Simulation summary

Ca3Pd2As4 in C2/m, no. 12 by DFT (r2SCAN) => D(E_F) 0.25 per eV per atom
Cr3RhS6 in R-3 by DFT (r2SCAN) => ab-plane effective electron mass 0.59 m_0, m_e* along c 0.24 m_0
Ti5Pd in Cmmm, no. 65 by DFT (PBEsol) => B_0 133 GPa
rock-salt TiN in Fm-3m by DFT (r2SCAN) => cell volume per atom 9 Å³ per atom; vs lab value: volume 9.49 Å³/atom (diffraction)
Ba2PdGa3 in Fmmm, no. 69 by DFT (r2SCAN) => average Bader charge of Ba 1.23 e, average Bader charge of Pd -0.99 e, average Bader charge of Ga -0.49 e
YScSn2 in Pmc21 by DFT (r2SCAN) => modulus of elasticity in shear 40.3 GPa, E-modulus 102 GPa, Poisson's ratio 0.26, ρ 5.99 g/cm3, bulk modulus 72.0 GPa, A_U 0.51
Cu2FeGeTe4 in I-42m, no. 121 by r²SCAN+rVV10 shifted to the HSE06 gap => theoretical offset of the absorption onset above the band gap 0.53 eV, direct absorption edge (α = 10 μm⁻¹) 1.27 eV, direct contribution to the absorption coefficient at 589 nm 44 per μm, limiting efficiency of a 0.5-micrometre-thick solar cell based on the direct absorption spectrum 13.5 %
Sr2IrCu3Ga4 in P-4m2, no. 115 by DFT (r2SCAN) => CIELAB lightness L* 84, redness (a*) 2, color parameter b* 7, C* value in CIELAB color space 7
C2/m As2Te3(001) on Cmc21 K2Se3(100) by r²SCAN+rVV10 => ideal work of separation (W_sep) 0.253 J/m2, shortest nearest-neighbour distance across the interface 2.64 Å, dipole-induced potential shift at the interface 0.216 eV
V2Mo3O14 in C2, no. 5 by hybrid DFT (HSE06) => theoretical VBM–CBM gap 3.8 eV
film of rhodium (001) on lithium niobate-type lithium tantalate (10−10) by r²SCAN+rVV10 (remark: this method failed a lab check: a work of adhesion's change between two substrates) => separation work 1.47 J/m2, work of adhesion W_ad (at most 2γ_metal) 1.47 J/m2, wetting angle θ 121 deg
Ca2Pd5Ga2Al in P4/mbm, no. 127 by DFT (r2SCAN) => theoretical VBM–CBM gap 0.0 eV
Y3ScMg12 in P4/mmm, no. 123 by DFT (r2SCAN) => average volume of yttrium atoms by Bader partitioning 23.0 Å3, average volume of scandium atoms by Bader partitioning 18.9 Å3, average volume of magnesium atoms by Bader partitioning 25.6 Å3
WNi4Ru in Cmmm, no. 65 by DFT (r2SCAN) => Re ε_r at 633 nm wavelength -9.5, imaginary part of the dielectric function at 633 nm 32
InGa3Bi3As in R3m, no. 160 by DFT (r2SCAN) => cell volume per atom 31 Å³ per atom
Ba6Bi3O2 in I4/mmm, no. 139 by DFT (r2SCAN) => B_0 32 GPa
Mn2GaGe in P4/mmm, no. 123 by DFT (r2SCAN) => ρ 7.07 g/cm3, signed distance to the hull of all other phases (positive above) 73 meV per atom, cohesion energy 3.42 eV per atom, density of states at the Fermi energy 0.53 per eV per atom
aluminum antimonide (110)/Ca3BiN (110) interface by r²SCAN+rVV10 => shortest nearest-neighbour distance across the interface 3.00 Å
PtCuAl3 in P2_1/m, no. 11 by DFT (r2SCAN) => stiffness matrix element C11 284 GPa, stiffness matrix element C12 80.1 GPa, stiffness matrix element C13 76.2 GPa, stiffness matrix element C22 215 GPa, stiffness matrix element C23 86.8 GPa, stiffness matrix element C33 188 GPa
La2ZnPtO6 in P21/c by DFT (r2SCAN) => number of electrons in occupied 5d states per Pt atom 7.6, Pt 5d-band center vs. VBM (occupied states) -3.63 eV, number of electrons in occupied 2p states per O atom 4.9, O 2p-band center vs. VBM (occupied states) -2.99 eV
Rb2AgVS4 in Fddd, no. 70, positive charge carriers (holes) by HSE06 + SOC => thermopower at 300 K for a doping level of 1e+18 cm⁻³ 615 μV K⁻¹, thermopower at 300 K for a doping level of 1e+19 cm⁻³ 418 μV K⁻¹, thermopower at 300 K for a doping level of 1e+20 cm⁻³ 227 μV K⁻¹, thermopower at 300 K for a doping level of 1e+21 cm⁻³ 82 μV K⁻¹
CuV3O8 in Cm, no. 8 by PBEsol+U => piezoelectric stress coefficient e_33 maximized over crystal orientation 1.40 C/m2, highest longitudinal piezoelectric charge constant d 17.6 pC/N, maximum piezoelectric strain constant in shear 40.1 pC/N, magnitude of the hydrostatic piezoelectric coefficient d_h 7.8 pC/N, effective g_33 along the optimum direction 104 mV m/N, max. coupling kt² 4.5 %
AgGaSO in C2 by DFT (r2SCAN) (remark: doubtful: a label or description may not fit the structure that was computed) => energy at which optical absorption first reaches 10 per micrometre 2.975 eV, reflectivity at 589 nm 19.39 %, index of refraction at 589 nm 2.561, absorption index k at 589 nm 0.171, index of refraction at 193 nm 2.173, absorption index k at 193 nm 1.251
YBiCoS5 in P2_1, no. 4 by r²SCAN+rVV10 => ρ 5.36 g/cm3, signed distance to the hull of all other phases (positive above) 75 meV per atom, cohesion energy 4.42 eV per atom, density of states at the Fermi energy 0.05 per eV per atom